DFT results

DD-r²SCANH predicts that As substituting for Se in Li3TaSSe3 [R3m] (1 in 12) (remark: doubtful) has a theoretical widest gap in the density of states around EF of 2.593 eV.
HSE06 predicts that AuTa [P4/mmm, no. 123] has a volume of 17.3 Å³ per atom.
HSE06 predicts that NiPSe [P2₁/c, no. 14] has a largest sphere-integrated Ni moment magnitude of 0.90 μ_B.
HSE06+SOC predicts that holes in ZnBa₂Sb₂ [Ibam, no. 72] has a thermoelectric power (TEP) at 600 K with doping of 1e+18 per cubic centimetre of 513 μV/K, a thermoelectric power (TEP) at 600 K with doping of 1e+19 per cubic centimetre of 360 μV/K, a thermoelectric power (TEP) at 600 K with doping of 1e+20 per cubic centimetre of 179 μV/K and a thermoelectric power (TEP) at 600 K with doping of 1e+21 per cubic centimetre of 68 μV/K.
r2SCAN predicts that La₂BaTeO₇ [P2₁/c, no. 14] has a m*_DOS (electrons) of 0.82 m_e, an effective DOS Nc (T = 300 K) of 1.9e+19 cm^-3, a spacing of the two lowest CBs of 0.19 eV, an effective hole mass of 5.7 m_e, a density of states effective mass of holes of 6.8 m_e and an effective density of states at the valence band edge at 300 K of 4.4e+20 cm^-3.
Hartree-Fock predicts that ZrBa₂S₂Te₂ [I4/mmm, no. 139] has a theoretical minimum direct band gap of 5.996 eV.
rVV10 predicts that the neutral zirconium vacancy (VZr) in TaZr₂Hf₂S₁₀ [P-3m1, no. 164] (supercell of 45 atoms) has a N(E) within ~0.4 eV of EF of 0.397 states/eV per atom.
r2SCAN predicts that Ba2PdAu [Fm-3m] has an unscreened plasma energy of the conduction electrons of 4.52 eV, a lowest plasmon frequency of 1.16 eV, an onset of interband transitions of 1.15 eV, an extent of the optically clear region above the plasmon energy of 0.00 eV, an αs (opaque sample) of 51 % and a visible transmittance T_vis at a film thickness of 10 nm of 26 %.
r2SCAN gives Sn₃Sr₄O₁₀ [I4/mmm, no. 139] (+2.4% (100) biaxial strain) a unit-cell edge length c of 29.53 Å, a volumetric mass density of 5.817 g cm⁻³, a mean NN distance of 2.198 Å, a d_min(O–first shell) of 2.010 Å, a largest O–ligand distance in the first coordination shell of 2.090 Å and an out-of-plane strain ε⊥ for the (100) orientation of -1.196 %.
Measurements on In2Ge2O7 (C2/m) find a volume of 12.73 Å³/atom (300 K, diffraction). r2SCAN predicts that thortveitite-type In₂Ge₂O₇ [C2/m, no. 12] has a volume of 13.0 Å³ per atom.
r2SCAN gives CaSnIrO6 [P-31c] a Vzz at the O nucleus of 6.87 ×10²¹ V/m², an EFG asymmetry (O) of 0.57, an O quadrupolar coupling magnitude of 4.25 MHz and a highest-frequency O NQR line of 1.21 MHz.
HSEsol predicts that Os₆BSi₂ [P-62m, no. 189] has a N(E) within ~0.2 eV of EF of 0.469 states/eV per atom.